* niobium pentabromide in P-1: BLYP (remark: it relaxed far from the starting structure) lattice constant a 11.786 Å, lattice constant b 12.591 Å, lattice constant c 15.083 Å, cell angle α 113.82 degrees, cell angle β 88.80 degrees, cell angle γ 116.84 degrees
* C6H4ClN3 in P-1: r2SCAN+D3(BJ) lattice constant a 6.329 Å, lattice constant b 7.025 Å, lattice constant c 7.921 Å, density 1.750 g/cm³, mean distance to the nearest neighbour 1.219 Å, shortest distance from N to its first shell of neighbours 1.315 Å; vs experimental value: a = 6.376, b = 7.08, c = 7.992 Å (single crystal, 100 K, single-crystal diffraction, on the paper's own axes)
* Ag4Cu3 in I4mm: r²SCAN lattice constant a 2.852 Å, lattice constant c 25.47 Å, density 9.975 g/cm³, mean distance to the nearest neighbour 2.647 Å, shortest distance between two atoms 2.464 Å
* B8HfNb4Ta in C2/m, +1.5% biaxial strain parallel to (001): r²SCAN lattice constant a 4.650 Å, lattice constant b 14.32 Å, lattice constant c 4.556 Å, density 8.960 g/cm³, mean distance to the nearest neighbour 2.094 Å, shortest distance from Ta to its first shell of neighbours 2.458 Å
* AsCaLi2P in Fmm2, I4mm ordering: r²SCAN lattice constant a 5.826 Å, lattice constant b 5.830 Å, lattice constant c 10.62 Å, density 2.945 g/cm³, mean distance to the nearest neighbour 2.581 Å
* Pt2S5SeTi in P3m1, +1% biaxial strain parallel to (0001): r2SCAN+D3(BJ) lattice constant a 3.561 Å, lattice constant c 15.98 Å, density 6.408 g/cm³, mean distance to the nearest neighbour 2.419 Å, shortest distance from Ti to its first shell of neighbours 2.431 Å, longest distance from Ti to its first shell of neighbours 2.575 Å
* Al4CoPtRh2 in R-3m, -2% biaxial strain parallel to (0001): GGA-PBEsol lattice constant a 4.106 Å, lattice constant c 20.88 Å, density 9.280 g/cm³, mean distance to the nearest neighbour 2.500 Å, shortest distance from Al to its first shell of neighbours 2.489 Å, longest distance from Al to its first shell of neighbours 3.070 Å
* LaAuS2 in P21/m, +2.4% uniaxial strain along [100]: GGA-PBEsol lattice constant a 4.552 Å, lattice constant b 5.552 Å, lattice constant c 9.941 Å, density 5.418 g/cm³, mean distance to the nearest neighbour 2.581 Å, shortest distance from La to its first shell of neighbours 2.857 Å
* zinc-blende GaSb in F-43m: revPBE+D3 lattice constant a 6.102 Å; vs experimental value: a = 6.095 Å (zincblende, 77 K)
* Ga4LaNiRh2 in R-3m: r²SCAN lattice constant a 4.198 Å, lattice constant c 26.66 Å, density 8.354 g/cm³, mean distance to the nearest neighbour 2.582 Å, shortest distance between two atoms 2.484 Å
* FePtPdNi5 in P4/mmm: r²SCAN lattice constant a 3.696 Å, lattice constant c 7.001 Å, density 11.30 g/cm³, mean distance to the nearest neighbour 2.499 Å
* Fe6In2Pb3Sn in Imm2: r²SCAN (remark: not the ground state) lattice constant a 5.396 Å, lattice constant b 9.279 Å, lattice constant c 9.361 Å, density 9.247 g/cm³, mean distance to the nearest neighbour 2.702 Å, shortest distance from In to its first shell of neighbours 2.698 Å
* Co3Ga2Gd in P6/mmm: GGA-PBEsol (remark: doubtful) lattice constant a 8.862 Å, lattice constant c 3.785 Å
* iridium triantimonide in Im-3: r2SCAN+D4 lattice constant a 9.294 Å; vs experimental value: a = 9.253 Å (skutterudite, 298 K)
* CrP2Ru in Pmc21: GGA-PBEsol lattice constant a 2.992 Å, lattice constant b 6.075 Å, lattice constant c 5.444 Å, density 7.215 g/cm³, mean distance to the nearest neighbour 2.296 Å
* RbScF2Cl2 in P4/mmm: r²SCAN lattice constant a 4.059 Å, lattice constant c 8.492 Å, density 2.841 g/cm³, mean distance to the nearest neighbour 2.407 Å, mean distance from Sc to its 4 nearest neighbours 2.029 Å
* GaPd2Sr2 in Fdd2: GGA-PBEsol lattice constant a 10.13 Å, lattice constant b 15.77 Å, lattice constant c 5.893 Å, density 6.460 g/cm³, mean distance to the nearest neighbour 2.770 Å, shortest distance between two atoms 2.534 Å
* BaCaIr2Ge6 in Amm2, at 12 GPa: r²SCAN lattice constant a 6.144 Å, lattice constant b 6.113 Å, lattice constant c 9.819 Å, density 8.985 g/cm³, mean distance to the nearest neighbour 2.544 Å, shortest distance from Ca to its first shell of neighbours 3.178 Å
* AgScZn2 in Fm-3m, substitutional Lu on the Sc site (Lu(Sc)), 1 out of 8: r²SCAN lattice constant a 6.417 Å, mean distance from the doped site to its 8 nearest neighbours 2.825 Å, change in volume per atom 0.845 %
* MgMoN2 in P63/mmc, Hf substituting for Mo, 1 in 8: r²SCAN lattice constant a 2.942 Å, lattice constant c 10.50 Å, mean distance from the doped site to its 6 nearest neighbours 2.170 Å, change in volume per atom 1.982 %
* hP12-tungsten diboride: HSE lattice constant a 3.007 Å, lattice constant c 13.884 Å; vs experimental value: a = 2.986, c = 13.887 Å (polycrystal, Guinier X-ray powder diffraction)
* strontium magnesium fluoride in P21: HSE lattice constant a 7.565 Å, lattice constant b 16.932 Å, lattice constant c 7.824 Å, cell angle β 104.97 degrees
* 3R-CuLaO2: vdW-DF-cx lattice constant a 3.826 Å, lattice constant c 16.891 Å; vs experimental value: a = 3.833, c = 17.092 Å (delafossite)
* GeHf4Si in P4/mcc, substitutional Zr on the Hf site (Zr(Hf)), 1 out of 16: r²SCAN lattice constant a 6.584 Å, lattice constant c 5.236 Å, mean distance from the doped site to its 15 nearest neighbours 3.192 Å, change in volume per atom 0.290 %
* BiCu2InNi2 in P-6m2: r²SCAN lattice constant a 4.436 Å, lattice constant c 5.333 Å, density 10.38 g/cm³, mean distance to the nearest neighbour 2.540 Å
* Co6CuTa in P4/mmm, +2% uniaxial deformation along [001]: GGA-PBEsol lattice constant a 3.553 Å, lattice constant c 7.207 Å, density 10.91 g/cm³, mean distance to the nearest neighbour 2.485 Å, shortest distance from Ta to its first shell of neighbours 2.512 Å, longest distance from Ta to its first shell of neighbours 2.586 Å
* BrCl2I in P-1, at 2 GPa: HSE06+D3 lattice constant a 5.307 Å, lattice constant b 5.622 Å, lattice constant c 8.346 Å, density 3.969 g/cm³, mean distance to the nearest neighbour 2.460 Å, shortest distance from Br to its first shell of neighbours 2.476 Å
* AuCu2Pd6Sn3 in Pmmm, -1.5% biaxial strain parallel to (010): r²SCAN lattice constant a 3.813 Å, lattice constant b 4.134 Å, lattice constant c 11.96 Å, density 11.62 g/cm³, mean distance to the nearest neighbour 2.734 Å, shortest distance from Cu to its first shell of neighbours 2.705 Å
* BrF2Na in R-3m: HSE lattice constant a 3.788 Å, lattice constant c 17.86 Å, density 3.163 g/cm³, mean distance to the nearest neighbour 2.082 Å, shortest distance from Na to its first shell of neighbours 2.405 Å, longest distance from Na to its first shell of neighbours 2.405 Å
* Mg4IrZn in I4/mcm: r²SCAN lattice constant a 6.450 Å, lattice constant c 11.00 Å
* CaGa6Pt4 in P-6m2, substitutional Ni on the Pt site (Ni(Pt)) (10-fold site), 1 out of 12: r²SCAN lattice constant a 7.350 Å, lattice constant c 3.949 Å, mean distance from the doped site to its 10 nearest neighbours 2.709 Å, change in volume per atom -1.035 %
* gallium(III) nitride in P42/mnm: r²SCAN lattice constant a 5.477 Å, lattice constant c 3.189 Å, density 5.813 g/cm³, mean distance to the nearest neighbour 1.920 Å; vs experimental value: GaN (zincblende, wurtzite): density 6.1 g/cm³ (300 K)